DFT results

formula, symmetry, system, method, remark, result, experimental value
stannite Cu2BeSnS4, -, "Li substitutional on Be, at the chemical potential limit most favorable to the defect", r²SCAN with HSE06 band edges, further charges may be stable, formation energy with the Fermi level at midgap 0.28 eV, -
K2BaSiSe4, I-42m, -, PBEsol+D3, without LO-TO splitting, maximum zone-center phonon frequency (no LO-TO splitting) 407 1/cm, -
Li6NBr3, Ibca, "C substitutional on N, Wyck. 8a, frac. coords. 0 0 0", r²SCAN with HSE06 band edges, -, "zero-phonon transition energy for hole capture by the q = -1 defect 2.60 eV; structural relaxation energy after a defect of charge -1 captures a hole 0.74 eV; average phonon energy ⟨ħω⟩ for hole trapping at a defect of charge -1 45 meV; HR factor S, lower limit (h⁺ capture, charge state -1) 16.2; classical barrier for nonradiative hole capture in charge state -1 1.18 eV; luminescence band maximum for radiative capture of a hole by the defect with charge -1 1.87 eV", -
CoTi2WN5, Cm, -, HSE06, -, ρ 7.44 g cm⁻³, -
Cd5SSe3Te, Imm2, -, Stillinger-Weber (force field), -, lowest zone-center optical phonon frequency (negative if imaginary) 50.72 1/cm, -
C3N3Cl3, C2/c, (100) surface, r²SCAN+D4, -, surface energy 0.12 J/m², -
VAl2F4, I4/mmm, in the VTl2F4 lattice, MACE-MPA-0 (machine-learned potential), without LO-TO splitting, maximum zone-center phonon frequency (no LO-TO splitting) 778 1/cm, -
GaAl2N3, I-4m2, "neutral Ga-on-N antisite (next to 2 Al and 2 Ga), 54-atom cell", r2SCAN, -, calculated max. energy gap near EF 1.499 eV; calculated HOMO-LUMO gap 0.000 eV, "GaAl2N3 (alloy, P63mc): band gap 4.87 eV (film, optical transmittance and reflectance)"
CuScHfS4, Imma, -, r2SCAN, -, compression modulus 86 GPa, -
AuCu3-type HoGa3, -, -, r2SCAN, -, CIE 1976 lightness 87; a* value -2; b* value -1; C* 2, -
RbKI2, R-3m, -, r²SCAN + spin-orbit coupling, -, spin splitting of the valence band 0.00 meV; spin-splitting coefficient αVB 0.00 eV Å; spin-orbit-induced spin splitting in the conduction band 0.00 meV; k-linear conduction-band spin-splitting coefficient 0.00 eV Å, -
AgBS2O8, P4/ncc, -, r2SCAN, -, compression modulus 40 GPa, -
Ta3WMn2, P4/mmm, -, r2SCAN, -, DOS at the Fermi level (SOC included) 0.64 per eV per atom; binding energy per atom relative to free atoms (SOC included) 6.17 eV/atom, -
Na3PaTi2Te6, C2/m, -, r²SCAN+rVV10, -, spin polarisation of the current 100 %, -
TaN (10-10) (P-6m2)/Y2C (10-14) (R-3m) interface, -, -, r²SCAN+rVV10, -, ideal work of separation 2.01 J/m²; minimum distance across the interface d_min 2.34 angstrom; V_CPD 2.63 eV, -
Cd2B2O5, P-1, "N on O's site, site 2i at 0.48 0.15 0.7, in the growth that favours it most", r²SCAN with HSE06 band edges, -, formation energy with the Fermi level at midgap 2.81 eV, -
C4H4O2, P21, at 0.5 GPa, r²SCAN+D3(BJ), -, cell volume per atom 9.4 Å3/atom, "C4H4O2 (P21) at ambient pressure: volume 10.63 Å³/atom (190 K, diffraction)"
ScHfV2O6, P1, -, r²SCAN+U, -, effective electron mass at 12° to the c direction 44 m₀, -
YMg3Zn, P2_1/m, -, r2SCAN, -, E_form -0.15 eV/atom, -
WN2, P-6m2, -, r2SCAN, -, static k value 13.3, -
ScPd2Zn, I4/mmm, -, r2SCAN, -, optical absorption per unit volume of a small spherical particle in water between 400 and 700 nm 18 μm²/μm³; optical absorption per unit volume of a small spherical particle in water between 700 and 1350 nm 4.8 μm²/μm³, -
RuSi2, P4/mmm, -, PBEsol, -, θD from elastic constants 555.5 K, -
Mg2Cd3S3Se2, R3m, -, HSE06, -, calculated minimum direct band gap 1.913 eV, -
ZrV4Ru5, P4/mmm, -, r2SCAN, -, mean Bader effective charge QB of Zr 1.31 e; mean Bader effective charge QB of V 1.13 e; mean Bader effective charge QB of Ru -1.16 e, -
Y3BiO3, C2/m, interstitial Y, HSE06, further charges may be stable, ε(0/-2) − Ev 0.17 eV; Ec − ε(0/-2) 0.54 eV, -
RbSrMgBr5, C2/c, -, r²SCAN+rVV10, -, Rb 4p orbital occupancy per atom 6.0; VBM-referenced center of mass of the occupied Rb 4p partial DOS -8.85 eV; Br 4p orbital occupancy per atom 5.8; VBM-referenced center of mass of the occupied Br 4p partial DOS -0.94 eV, -
amorphous Si35Ge29Se36, -, -, r²SCAN+rVV10, a learned potential made the glass, mean Z*_Ge 0.73 e; mean Z*_Se -1.64 e; mean Z*_Si 1.07 e, -
tetragonal YOF, P4/nmm, Y vacancy, r²SCAN with HSE06 band edges, -, number of unpaired electrons in the -3 charge state 0.00, -
Li3BN2, P21/c, at 300 K, r2SCAN, -, wavenumber below which vibrational modes carry 50% of the heat current 83 1/cm; wavenumber below which vibrational modes carry 90% of the heat current 285 1/cm, -
ZnBeS2, Pna2_1, -, r2SCAN, -, shear modulus 49.4 GPa; Young's modulus 125 GPa; Poisson's ratio ν 0.26; ρ 3.42 g cm⁻³; bulk modulus of elasticity 87.1 GPa; Ranganathan–Ostoja-Starzewski anisotropy index 0.18, -
La5CoIn, P4/mmm, -, r2SCAN, -, calculated band gap Eg 0.00 eV, -
TlMn2Br6, P-31m, -, r²SCAN+U+rVV10, -, E above hull 55 meV/atom; ρ 4.92 g cm⁻³; formation energy with SOC -1.007 eV/atom, -